Simulation summary

formula, symmetry, functional, calculated largest gap near E_F [eV], calculated energy separation between the highest filled and lowest empty states [eV], experiment
CdZn3S4, P-4m2, hybrid DFT (HSE06), 2.881, 2.881, "Cd0.25Zn0.75S (alloy, P63mc): band gap = 3.2 eV (film, optical absorption)"